DFT results

[r2SCAN] Ta₂Nb₃Mo₄ intermetallic [P3̄m1]: elastic shear modulus = 72.9 GPa, Young's modulus = 197 GPa, Poisson ratio (ν) = 0.35, calculated density = 11.3 g/cm^3, bulk modulus B = 224 GPa, universal elastic anisotropy index = 0.86
[HSE06] CsI₂ (cesium iodide) [C2/m]: mean nearest-neighbor distance dNN(I) = 3.061 Å
[HSE06] CdAl4As4Se [R3m], (01-120) surface, ending in Se over CdAl4As4, from the bulk band edges: surface ionization energy = 5.92 eV
[r2SCAN] GdCoSi₃ (gadolinium cobalt silicide) [I4mm], (1 0 1) slab, top layer Si, then Si and Co and, on the other side, top layer Gd, then Si: average surface formation energy = 1.55 J/m^2, average isotropic surface stress (positive = tensile) = 1.7 N/m
[r2SCAN] Al₈SiO₁₄ [Pmc2₁] (remark: signs depend on the cell's orientation): linear electrooptic coefficient r33 (electronic only) = 0.05 pm/V, linear electrooptic coefficient r51 (electronic only) = -0.08 pm/V, linear electrooptic coefficient r23 (electronic only) = -0.09 pm/V, linear electrooptic coefficient r42 (electronic only) = -0.09 pm/V, linear electrooptic coefficient r13 (electronic only) = -0.08 pm/V
[PBEsol] BeHgZnSe₃ (beryllium mercury zinc selenide) [Imm2] (remark: doubtful): one-third of the trace of the high-frequency dielectric tensor = 8.758, polarization-averaged long-wavelength refractive index = 2.959
[r2SCAN+rVV10] NiCoMnSe₃ (nickel cobalt manganese selenide) [P2₁/m]: layer height h from lowest to highest nucleus = 3.28 Å, interlayer distance in the bulk crystal = 6.06 Å, shortest interatomic distance between layers = 3.56 Å
[r2SCAN+U] YMnFeO₅ (yttrium manganese iron oxide) [Pbam]: E_above_hull = 0.0 meV atom⁻¹, calculated density = 5.25 g/cm^3
[HSE06] SrGeTeO6 [P312]: calculated Eg^dir = 5.32 eV
[PBEsol+SOC] ScZnSn intermetallic [P6₃/mmc]: intraband plasma frequency Ωp = 2.6 eV, r.m.s. band velocity at the Fermi level = 0.51 ×10⁶ m/s, ω_log = 16 meV, coupling-weighted RMS phonon energy = 19 meV, EPC constant λ × second moment of the phonon energy ⟨ω²⟩ = 48 meV², phonon energy ħω where cumulative λ(ω) reaches λ/2 = 19 meV
[r2SCAN+U] MnGa₂MoO₆ (manganese gallium molybdenum oxide) [C2/c], T = 600 K: median MFP of heat-carrying phonons = 36 nm, median speed of heat-carrying phonons = 3.2 km/s, median phonon lifetime (heat-carrying modes) = 9.3 ps
[r2SCAN] AgAu₂Zn₂ intermetallic [P4/mbm]: ⟨q_Bader⟩(Ag) = 0.11 e, ⟨q_Bader⟩(Au) = -0.64 e, ⟨q_Bader⟩(Zn) = 0.58 e
[HSE06] TlRuO4 [P2/c]: net magnetic moment μ = 0.00 μB/atom
[r2SCAN] RuIr₃Cu₂B₃ (ruthenium iridium copper boride) [Amm2]: Ir–B nearest-neighbor distance = 2.12 Å, Ru–B nearest-neighbor distance = 2.19 Å, Cu–Cu nearest-neighbor distance = 2.45 Å
[r2SCAN] AuTi₄S₈ (gold titanium sulfide) [F4̄3m]: ε1 at 633 nm = 5.2, imaginary permittivity ε″ at 633 nm = 10
[r2SCAN+U+rVV10] Rb3V2Cl9 [P63/mmc]: effective mass of electrons in the (001) plane = 2.4 m_e, c-axis electron effective mass = 1.9 m_e
[v2-sregTM] dry ice (CO₂), at 2 GPa: CBM effective mass = 0.71 m_e
[r2SCAN] hexagonal GeO₂: E_form = -1.76 eV/atom; vs measured: formation enthalpy = -550 kJ/mol (298 K, thermochemical tables)
[r2SCAN] La3Pt2Zn9 [Immm]: unscreened Drude plasma energy = 3.64 eV, minimum unscreened ħω_p over polarizations = 2.84 eV, lowest-energy plasmon = 12.86 eV, Q_LSP (−ε′/ε″) at 633 nm = 0.38, solar energy absorption of an opaque layer = 35 %, luminous transmittance T_lum for a 10 nm thin film = 26 %
[Boltzmann equation in r2SCAN, with Ba's mass set to 87.6] BaPb₃Dy₂Ta₂O₁₂ [P2₁], temperature: 300, mass of: Ba, mass: 87.6: off-diagonal share of the phonon thermal conductivity at room temperature from r2SCAN Boltzmann transport with one atomic species assigned a different mass = 56.15 %, Γ_4ph/Γ_total of heat-carrying phonons at room temperature (r2SCAN, BTE, mass of one element changed) = 16.9 %, mean free path above which phonons carry half of the heat at room temperature (Boltzmann transport equation, r²SCAN, altered mass for one element) = 12.9 nm, κph,a (300 K, r2SCAN BTE, modified mass for one atomic species) = 1.08 W/(m K), r2SCAN lattice thermal conductivity κ_lat in the b direction at room temperature from the Boltzmann transport equation with one element's mass altered = 0.97 W/(m K), phonon thermal conductivity in the c direction at room temperature from the BTE with r2SCAN force constants and one element assigned a different mass = 1.15 W/(m K)
[r2SCAN] VFe4Ga [C2/m]: ⟨q_Bader⟩(V) = 0.85 e, ⟨q_Bader⟩(Fe) = -0.17 e, ⟨q_Bader⟩(Ga) = -0.16 e
[HSE06] K2NaInF6 [I4/m]: lowest Γ-point phonon frequency excluding acoustic modes (imaginary reported as negative) = -31.52 cm⁻¹
[HSE06] Mg₄Ag₃In intermetallic [P4/mmm], Cd replacing In (CdIn), 1/4 substitution (remark: doubtful): DOS within ~0.4 eV of EF = 0.223 states/eV per atom
[r2SCAN+SOC] ScTaS₄ (scandium tantalum sulfide) [P2/m] (remark: The undoped crystal's own electrons and holes change the coefficient by 10 μV/K or more up to 10¹⁸ per cm³ at 300 K, up to 10¹⁹ at 600 K and up to 10²⁰ at 900 K, and the second set's often at heavier doping and lower temperature too. Those values, of which some even have their sign reversed, hang on the gap, and on giving electrons and holes the same relaxation time. r2SCAN usually makes a gap too narrow. HSE06 gives these bands a gap of 0.70 eV): electrical conductivity per relaxation time σ/τ of the undoped material at room temperature = 0.011 ×10¹⁸ per Ω m s, electrical conductivity per relaxation time σ/τ of the undoped material at 600 K = 0.64 ×10¹⁸ per Ω m s, electrical conductivity per relaxation time σ/τ of the undoped material at 900 K = 3.1 ×10¹⁸ per Ω m s
[SevenNet-0 (machine-learned potential)] Ca₃MgNb₂N₆ (calcium magnesium niobium nitride) [P1]: cell volume per atom = 15.0 Å^3/atom
[r2SCAN with HSE06 band edges] orthorhombic ZnSb [Pbca], C replacing Sb (CSb), defect formation energy minimized over growth conditions: defect formation energy ΔHD,q (q = 0, EF = EV) = 3.23 eV, defect formation energy ΔHD,q (q = -1, EF = EV) = 3.23 eV
[r2SCAN+rVV10] Fm-3m LiF(100) on I4/mmm BaO2(001), fit 2: work of interfacial separation = 0.401 J/m^2, shortest distance across the interface = 2.63 Å, interfacial dipole shift = -0.597 eV
[r2SCAN] Ba4Ta6O19 [I23]: elastic shear modulus = 47 GPa, Young's modulus = 120 GPa
[r2SCAN+rVV10] Y8P3Te4S [R-3m]: absorptive part of the interband relative permittivity at 0.5 eV = 20, absorptive part of the interband relative permittivity at 0.75 eV = 17, absorptive part of the interband relative permittivity at 1 eV = 5.4, absorptive part of the interband relative permittivity at 1.25 eV = 2.6, absorptive part of the interband relative permittivity at 1.5 eV = 2.1, absorptive part of the interband relative permittivity at 2 eV = 8.3
[r2SCAN] CaMg₂Au₄ intermetallic [I4/mmm]: energy of the highest-frequency phonon mode = 47 meV
[r2SCAN] LiZrSe₂ (lithium zirconium selenide) [P3̄m1], [0001] axis strained uniaxially by +1.5%: lowest Γ-point phonon frequency excluding acoustic modes (imaginary reported as negative) = 141.6 cm⁻¹
[r2SCAN] GdPt₄In intermetallic [F4̄3m]: absorptive part of the interband relative permittivity at 0.5 eV = 73, absorptive part of the interband relative permittivity at 0.75 eV = 39, absorptive part of the interband relative permittivity at 1 eV = 27, absorptive part of the interband relative permittivity at 1.25 eV = 30, absorptive part of the interband relative permittivity at 1.5 eV = 27, absorptive part of the interband relative permittivity at 2 eV = 28